## HgCdTe2 (P-4m2)
r2SCAN results
r2SCAN high-frequency relative permittivity: 10.76

## NaPt2Se3 (R-3m, #166)
HSE06 results
calculated energy band gap: 1.25 eV

## half-Heusler lithium zinc phosphide
r2SCAN results
hole large-polaron effective mass: 0.446 m₀
Fröhlich αe: 0.44
Eb of the large electron polaron: 19.9 meV
Fröhlich αh: 0.51
binding energy of the large hole polaron: 22.8 meV
mode-averaged longitudinal polar-optical phonon energy: 45 meV

## magnesia (Fm-3m, #225), -1% biaxial strain parallel to (110)
PBEsol results
remark: without LO-TO splitting
ω_max(Γ): 424 cm⁻¹
experiment: unstrained MgO (rocksalt, Fm-3m): highest zone-centre phonon 396.5 cm⁻¹ (single crystal, 295 K, infrared reflectance)

## BeSnF4 (Pmn2_1, #31)
PBEsol results
density ρ: 3.91 g/cm^3

## Ra2Pt (R-3m, #166)
r2SCAN results
mean atomic volume: 49.3 Å³/atom

## B2 MgAg (Pm-3m, #221), +1.6% biaxial strain parallel to (110)
r2SCAN results
density of electronic states g(E) within roughly 0.2 eV on either side of the Fermi level: 0.271 states/eV per atom
⟨vF⟩: 13.23 10⁵ m/s
direction-averaged ωp: 8.561 eV
directionally averaged resistivity–mean free path product: 9.359 10⁻¹⁶ Ω m²
mean in-plane normal stress in the tension-positive convention: 2.052 GPa

## B2 LuAu (Pm-3m, #221)
PET-OMAD-S (machine-learned potential) results
isotropic aggregate VP: 3.125 km/s
transverse acoustic velocity vT in polycrystalline form: 1.536 km/s
elastic-constant Debye temperature TD: 185.5 K

## GeSi7 (I-42m)
r2SCAN results
calculated minimum direct band gap: 0.881 eV

## Rb2HgTe2 (Ibam, #72)
r²SCAN+rVV10 results
enthalpy of formation: -0.84 eV per atom

## calcium disilicide (I4/mmm, #139)
SCAN results
mean atomic volume: 23.8 Å³/atom
experiment: CaSi2 (P-3m1): volume 22.25 Å³/atom (diffraction)

## HfBe (Cmcm, #63)
PBE results
magnetic moment per atom: 0.00 μ_B/atom

## TiSiC2 (P3m1, #156)
PBEsol results
elastic tensor component C13: 136.5 GPa
elastic tensor component C33: 187.8 GPa
elastic tensor component C44: 71.97 GPa
Poisson's ratio (Hill): 0.311
isotropic aggregate VP: 8.852 km/s
transverse acoustic velocity vT in polycrystalline form: 4.640 km/s

## InAlSb2 (P-4m2), -2.25% biaxial strain in the (001) plane, other dimensions held
PBEsol results
ΔE vs. the undeformed cell: 11.56 meV/atom
mean in-plane normal stress in the tension-positive convention: -2.712 GPa

## B3 aluminium phosphide
PBEsol results
electron effective mass m*: 0.32 m₀

## TaMo3N4 (P-6m2, #187)
r²SCAN+SOC results
density of electronic states g(E) within roughly 0.2 eV on either side of the Fermi level: 0.321 states/eV per atom

## TlSrPbTaO6 (R3, #146)
DD-r²SCANH with spin-orbit coupling results
calculated energy band gap: 3.71 eV

## KMn2AuAs2 (I4mm, #107)
r²SCAN+rVV10 results
electron effective mass m*: 0.42 m₀

## CsCl-type rhodium aluminide
r2SCAN results
density of electronic states g(E) within roughly 0.2 eV on either side of the Fermi level: 0.241 states/eV per atom
⟨vF⟩: 6.108 10⁵ m/s
direction-averaged ωp: 4.974 eV
directionally averaged resistivity–mean free path product: 17.42 10⁻¹⁶ Ω m²

## ordered In0.2Al0.8P (Pna2_1, #33)
a fit to the RPA's screening (on r²SCAN's bands) results
inverse screening radius: 1.20 Å⁻¹

## ordered CsSnCl1.5Br1.5 (Amm2, #38)
PET-MAD-S 1.6 (machine-learned potential) results
enthalpy of formation: -1.57 eV per atom

## defect chalcopyrite ZnGa2S4 (I-4), temperature: 300, doping: 19
a relaxation time of 10 fs in r²SCAN results
peak thermoelectric power factor (PF) for electrons at 300 K with a constant relaxation time of 10 fs: 2.0 μW/(cm K²)
(S²σ)_max for hole doping (CRTA, τ = 10 fs, T = 300 K): 26.5 μW/(cm K²)

## rutile titania
PBEsol results
mean atomic volume: 10.3 Å³/atom
experiment: volume 10.41 Å³/atom (diffraction)

## Sc4S3N (Pm-3m, #221)
PET-OMAD-S (machine-learned potential) results
enthalpy of formation: -1.85 eV per atom

## 4H-zinc(II) sulfide
GLLB-SC results
calculated energy band gap: 3.79 eV
experiment: band gap 3.85 eV (4H)

## HgZn2Te3 (P3m1)
GLLB-SC results
harmonic mean of the directional hole effective masses: 0.137 m₀

## BaPd2P2 (P4/mmm)
r²SCAN, from the optical spectrum results
conduction-electron plasma energy: 4.47 eV

## ordered Rb0.5K0.5F (P4/mmm, #123)
PBEsol results
VRH shear modulus G: 16.03 GPa
VRH Young's modulus: 41.06 GPa
highest zone-center phonon frequency of the computed cell: 206.4 cm⁻¹
excess enthalpy over a mechanical mixture of Fm-3m KF and Fm-3m RbF: 12.36 meV/atom
Poisson's ratio (Hill): 0.281
isotropic aggregate VP: 3.988 km/s

## CaMn5As4 (P-3m1)
r2SCAN results
electron effective mass m*: 0.93 m₀

## AcTc4Ge2 (Cmmm, #65)
r2SCAN results
enthalpy of formation: -0.42 eV per atom

## rubidium indium selenide (R-3m, #166)
mBJ results
harmonic mean of the directional hole effective masses: 0.700 m₀

## Sc2SiI2 (R-3m, #166)
r²SCAN+rVV10 results
interlayer sliding barrier: 1.16 meV/Å^2